When SrCu3Mn4O12 (CaCu3Mn4O12 type, Im-3, Z = 2) is measured, the unit-cell volume is 394.8 Å³.
Researchers measured Zr4Co2N (eta (filled Ti2Ni type), Fd-3m, Z = 16) and found that its unit-cell volume is 1798 Å³.
When La2Ti2O7 (Pna21, Z = 8, diffraction) is measured, the unit-cell volume is 1115 Å³.
When C4H9O5N9 (P-1, Z = 2, 150 K, diffraction) is measured, the unit-cell volume is 493.4 Å³.
Researchers measured Gd2BrC (P63/mmc, Z = 2) and found that its unit-cell volume is 176.4 Å³.
When LiHS (Ama2, Z = 4, diffraction) is measured, the unit-cell volume is 190.8 Å³.
When CdC4ON2H7S2I (P21/c, Z = 4, 293 K, diffraction) is measured, the unit-cell volume is 1046 Å³.
Researchers measured MnGaNiRu (alloy, F-43m, Z = 4, 295 K, powder XRD) and found that its unit-cell volume is 207.7 Å³.